Simulation summary

Crystal, Symmetry, System, Theory, Remark, Result, experimental value
LiZnPO4·H2O, Pna21, -, r2SCAN meta-GGA, signs depend on the cell's orientation, electronic contribution to the electro-optic coefficient r42 0.12 pm/V; electronic contribution to the electro-optic coefficient r23 0.13 pm/V; electronic contribution to the electro-optic coefficient r13 0.29 pm/V; electronic contribution to the electro-optic coefficient r33 -0.62 pm/V; electronic contribution to the electro-optic coefficient r51 0.28 pm/V, -
W₂Cr₃Fe, #38, -, DFT-LDA, -, net magnetic moment μ 0.3 Bohr magnetons per atom, -
SrLi2S2, P-3m1, -, DFT-LDA, -, B_0 51 GPa, -
SrPd₂In, #59, -, r2SCAN meta-GGA, -, cell volume per atom 24 Å3/atom, -
Sr2Zn4Ga3Si, P-4m2, -, r2SCAN meta-GGA, -, small-sphere absorption in water over the 400–700 nm range 16 μm²/μm³; small-sphere absorption in water over the 700–1350 nm range 7.0 μm²/μm³, -
Rh₄Fe, #166, -, DFT-LDA, -, net magnetic moment μ 0.5 Bohr magnetons per atom, -
TiGaAl₂, #139, same cell size and shape as ZrGaAl₂, optB88-vdW, -, calculated E_g 0.0 eV, -
double perovskite Ca₂ScSbO₆, -, -, r2SCAN meta-GGA, -, d_NN(Sb–O) 1.98 angstrom; d_NN(Sc–O) 2.09 angstrom; d_NN(Ca–O) 2.34 angstrom, -
Ti₂Co₂Pt₂ZnAl, #115, -, r2SCAN meta-GGA, -, modulus of rigidity (G) 82.9 GPa; Young's modulus 217 GPa; Poisson's ratio (μ) 0.31; calculated density 10.4 g/cm³; bulk modulus (K) 187 GPa; universal elastic anisotropy index 1.2, -
NiV3(PO4)6, P1, -, r²SCAN+U, -, nickel site moment 1.14 μ_B, -
ordered In₀.₂Al₀.₈Sb, #44, -1.5% (001) biaxial strain, DFT (PBEsol), -, cell volume per atom 30 Å3/atom, -
C₁₂H₈Cl₂N₄Ni, #43, -, HSE06 hybrid DFT, -, calculated E_g (direct) 3.70 eV, -
table salt, #160, -, PBEsol+D3, -, calculated minimum direct band gap 4.917 eV, NaCl (Fm-3m): band gap = 8.5 eV
V4O5(AsO4)2, P1, -, r2SCAN meta-GGA, -, n(O 2p) per atom summed over filled states 4.9; band center ε_2p − E_VBM of occupied O states -4.41 eV, -
Pm-3m SmRh(111) on Pnma BaCu2Se2(001), -, -, r²SCAN+rVV10 with HSE06 band edges, this method failed a lab check: a barrier's change between two metals on one substrate; 4f levels left out, n-type Schottky barrier 1.35 eV; p-type Schottky barrier 0.34 eV, -
Ni₂RhSb₆, #162, -, r2SCAN meta-GGA, -, Fermi-level density of states 0.28 per eV per atom, -
rubidium permanganate, #62, -, HSE06 hybrid DFT, -, optical dielectric constant 2.68; RI 1.64; optical birefringence 0.013; reflectance R (hν < E_g) 0.058; optical polarizability 8.79 Å³ per formula unit, -
V3AsTe3, P63/m, -, r2SCAN meta-GGA, -, ⟨V_Bader⟩(V) 11.3 Å3; ⟨V_Bader⟩(As) 22.8 Å3; ⟨V_Bader⟩(Te) 35.3 Å3, -
NaNiO2, P21/c, -, r2SCAN meta-GGA, -, net magnetic moment μ 0.2 Bohr magnetons per atom, -
Ca₂MnNbO₆, #14, -, r²SCAN+U and HSE06, -, highest longitudinal-optic (LO) polar mode frequency 805 cm-1, -
RbCo2F6, C2/m, -, r²SCAN+U shifted to the HSE06 gap, -, calculated E_onset − E_g 0.00 eV; photon energy at which the direct absorption coefficient reaches 10 μm⁻¹ 0.56 eV; absorption coefficient at 589 nm from direct transitions 0.11 per μm, -
LaPdBi, F-43m, -, r²SCANh, -, single-crystal elastic constant C33 138 GPa; single-crystal elastic constant C44 31.8 GPa; single-crystal elastic constant C66 31.8 GPa, -
ZrNb₂C₃, #71, -, revTPSS, -, cell volume per atom 12 Å3/atom, -
Sc₃PtAu₂, #123, -, r2SCAN meta-GGA, -, n(Sc 3d) per atom summed over filled states 1.8; DOS-weighted average of E − E_F over occupied Sc 3d states -2.67 eV; n(Pt 5d) per atom summed over filled states 9.0; DOS-weighted average of E − E_F over occupied Pt 5d states -3.81 eV; n(Au 5d) per atom summed over filled states 9.6; DOS-weighted average of E − E_F over occupied Au 5d states -5.22 eV, -
Sr3Fe2(SeO3)6, R-3c, at 600 K, r²SCAN+U, -, a-axis lattice thermal conductivity 1.4 W m⁻¹ K⁻¹; κ_lat (b axis) 1.4 W m⁻¹ K⁻¹; c-axis lattice thermal conductivity 1.2 W m⁻¹ K⁻¹, -
monoclinic dysprosium(III) oxide, #12, "point defect Cl_O, 2a site (0, 0, 0), most favorable growth conditions for the defect", r²SCAN with HSE06 band edges, -, charge-state +1 formation energy (E_F at the VB maximum) -3.35 eV, -
lithium superoxide, #71, -, r2SCAN meta-GGA, -, ω_p 3.4 eV; Fermi-surface rms of the electron group velocity 0.35 ×10⁶ m/s; ω_log 20 meV; root-mean-square phonon energy ħω_2 weighted by electron–phonon coupling 26 meV; λ⟨ω²⟩ 400 meV²; median phonon energy weighted by α²F(ω)/ω 19 meV, -
TiV₂Ni₆, #71, -, r2SCAN meta-GGA, -, calculated density 8.07 g/cm³; E_hull (compound itself excluded from the hull) 65 meV/atom; cohesive energy 4.92 eV/atom; DOS at E_F 0.69 per eV per atom, -
Cs₂AuAs, #63, -1.5% (001) biaxial strain, DFT (PBEsol), -, cell volume per atom 35 Å3/atom, -
Nb₃V₅, #65, "(1 0 0) slab, 7.8 Å thick", PET-OMat-S (machine-learned potential), -, surface energy γ 2.2 J/m^2, -
Ca₂MgNi₄Al₃, #115, -, DFT (PBEsol), -, formation energy -0.3 eV/atom, -
KMgCrBr₆, #163, -, HSE06 hybrid DFT, -, maximum magnitude of the atomic-sphere moment μ(Cr) 2.93 μ_B, -